First-principles data

We ran r²SCAN on NbBa3F10 [Cmcm] (remark: without LO-TO splitting) and found that its highest zone-center phonon frequency is 546 cm⁻¹.
We ran HSE on MgTa2O6 [Pbcn] (remark: without LO-TO splitting) and found that its highest zone-center phonon frequency is 925 cm⁻¹.
When Ni5Ta [F-43m] is calculated with EAM (force field) (remark: without LO-TO splitting), the highest zone-center phonon frequency is 463 cm⁻¹.
When Ba2Zn2SiPb [P-6m2] (+0.75% shear deformation between [1-100] and [11-20]) is calculated with GGA-PBEsol (remark: without LO-TO splitting), the highest zone-center phonon frequency is 222 cm⁻¹.
We ran r²SCAN+rVV10 on monoclinic CuO [C2/c] (remark: without LO-TO splitting) and found that its highest zone-center phonon frequency is 622 cm⁻¹. In the lab, CuO (C2/c) shows a highest zone-centre phonon of 633.5 cm⁻¹ (monoclinic tenorite, powder, in situ Raman).
We ran r²SCAN+U on TiCoBi2O6 [P2_1/c] (remark: has imaginary modes; without LO-TO splitting) and found that its highest zone-center phonon frequency is 653 cm⁻¹.
When Heusler InPd2Mg is calculated with PET-OMat-S (machine-learned potential) (remark: without LO-TO splitting), the highest zone-center phonon frequency is 235 cm⁻¹.
When MnSb2 [I4/mcm] is calculated with HSEsol (remark: without LO-TO splitting), the highest zone-center phonon frequency is 201 cm⁻¹.